crystal  space group  case  method  remark  result  experiment
Cs3PaSe3  C2/m  -  r2SCAN+rVV10  -  energy above hull 98 meV/atom; cohesive energy 3.84 eV/atom; density 4.88 g/cm³; formation energy with spin-orbit coupling -1.362 eV/atom  -
AuNi2Ca2  #71  -  DFT (r2SCAN)  -  states at Fermi level with spin-orbit coupling 0.47 per eV per atom  -
C in place of Ge at the interface of NiGe(212) on Ge(001)  -  1.55×10¹⁴ per cm²  hybrid DFT (HSE06)  another sort of site lies lower; this method puts another site lower; a lone dopant may differ; an idealized interface; the same calculation in r2SCAN failed its lab check  electron barrier 0.62 eV; hole barrier 0.12 eV  -
YCr2MoO6  R3  -  r2SCAN+U  -  field gradient Vzz (Y) 10.3 ×10²¹ V/m²; field gradient's asymmetry (Y) 0.00; field gradient Vzz (Mo) 1.33 ×10²¹ V/m²; field gradient's asymmetry (Mo) 0.00; quadrupole coupling size (Mo) 0.709 MHz; highest NQR line (Mo) 0.213 MHz  -
ZnHfN2  I41/amd  -  DFT (r2SCAN)  -  energy above hull 64 meV/atom; cohesive energy 5.46 eV/atom; density 9.95 g/cm³; formation energy with spin-orbit coupling -1.108 eV/atom  -
SnY4Te3  #65  -  r2SCAN+rVV10  metallic, and in good metals electrons carry most of the heat  bulk over shear modulus 1.74; longitudinal sound speed 4.30 km/s; transverse sound speed 2.45 km/s; mean sound speed 2.72 km/s; Debye temperature 263 K; minimum lattice thermal conductivity 0.54 W/(m K)  -
Ga3AgCa3Si2  #189  -  DFT (r2SCAN)  -  states at the Fermi level per eV per atom of its element (Ca 3d) 0.13; states at the Fermi level per eV per atom of its element (Ag 4d) 0.049; states at the Fermi level per eV per atom of its element (Ga 4s) 0.075; states at the Fermi level per eV per atom of its element (Ga 4p) 0.15; states at the Fermi level per eV per atom of its element (Si 3p) 0.15  -
ZnHg2Cd3Te6  #156  -  DFT (PBEsol)  -  elastic constant C44 12.45 GPa; Poisson's ratio (Hill average) 0.346; longitudinal speed of sound in a polycrystal 3.079 km/s; transverse speed of sound in a polycrystal 1.494 km/s; elastic Debye temperature 155.8 K  -
NpEr2Cs2S6  #12  -  r2SCAN+rVV10  -  field gradient Vzz (Cs) -13.7 ×10²¹ V/m²; field gradient's asymmetry (Cs) 0.04; quadrupole coupling size (Cs) 1.14 MHz; highest NQR line (Cs) 0.244 MHz  -
RaFe2(P2O7)2  P-1  -  r2SCAN+U  -  volume 14 Å³/atom  -
Nb18N19  #5  -  DFT (r2SCAN)  -  formation energy -1.3 eV/atom  -
Zn4NaAs3  #166  -  r2SCAN + spin-orbit coupling  The undoped crystal's own electrons and holes change the coefficient by 10 μV/K or more up to 10¹⁹ per cm³ at 600 K and up to 10²⁰ at 900 K, and the second set's often at heavier doping and lower temperature too. Those values, of which some even have their sign reversed, hang on the gap, and on giving electrons and holes the same relaxation time. r2SCAN usually makes a gap too narrow. HSE06 gives these bands a gap of 0.66 eV  undoped Seebeck coefficient (a, 300 K) -108 μV/K; undoped Seebeck coefficient (a, 600 K) -170 μV/K; undoped Seebeck coefficient (a, 900 K) -163 μV/K; undoped Seebeck coefficient (c, 300 K) -566 μV/K; undoped Seebeck coefficient (c, 600 K) -365 μV/K; undoped Seebeck coefficient (c, 900 K) -285 μV/K  -
orthorhombic ZnGeN2  Pna21  (100) surface, ending in ZnGeN2 over ZnGeN2  DFT (r2SCAN)  -  outer atoms move out from slab middle (Ge) -0.34 Å; outer atoms move out from slab middle (Zn) -0.19 Å  -
CrW3V2  #65  -  DFT (r2SCAN)  -  electrons per atom (filled shells, V 3d) 3.9; band centre from the Fermi level (filled shells, V 3d) -1.77 eV; electrons per atom (filled shells, W 5d) 5.0; band centre from the Fermi level (filled shells, W 5d) -2.47 eV; electrons per atom (filled shells, Cr 3d) 5.2; band centre from the Fermi level (filled shells, Cr 3d) -2.00 eV  -
Co2FeSi(110)/Sc2Te3(001)  -  -  r2SCAN+rVV10 with HSE06 band edges  this method failed a lab check: a barrier's change between two metals on one substrate  electron barrier 0.12 eV; hole barrier 0.21 eV  -
PdCs2  #225  -  DFT (PBEsol)  -  shear modulus 4 GPa; Young's modulus 11 GPa  -
eulytite (bismuth orthosilicate)  -  -  rVV10  -  calculated least direct gap 3.82 eV  optical gap 4.35 eV (single crystal, transmission cut-off wavelength)
NbCr2O6  #60  -  r2SCAN+U  the magnetic order is undecided  largest atomic moment 2.28 μB; lead of parallel spins over the best other order 0.0 meV per magnetic atom  -
tin arsenide (SnAs)  -  2D form  DFT (LDA)  -  electron affinity 4.1 eV  -
ordered ZnTe0.5Se0.5  #160  -  r2SCAN + spin-orbit coupling  The undoped crystal's own electrons and holes change the coefficient by 10 μV/K or more up to 10¹⁸ per cm³ at 900 K, and the second set's often at heavier doping and lower temperature too. Those values hang on the gap, and on giving electrons and holes the same relaxation time. r2SCAN usually makes a gap too narrow. HSE06 gives these bands a gap of 1.26 eV  undoped Seebeck coefficient with scattering by density of states (600 K) -650 μV/K; undoped Seebeck coefficient with scattering by density of states (900 K) -456 μV/K  -
AuSn(10-10)/AgInS2(110)  -  -  r2SCAN+rVV10 with HSE06 band edges  this method failed a lab check: a barrier's change between two metals on one substrate  electron barrier 0.20 eV; hole barrier 1.26 eV  -
magnesium silicide (Mg2Si)  #129  -  DFT (r2SCAN)  -  permittivity at 633 nm (ε1) 29; permittivity at 633 nm (ε2) 19  -
In3Cu2Y3  #157  -  OFR2  -  density of states within about 0.4 eV of the Fermi level 0.638 states/eV per atom  -
Pt3HfMg2  #164  -  DFT (r2SCAN)  -  states at the Fermi level 0.43 per eV per atom  -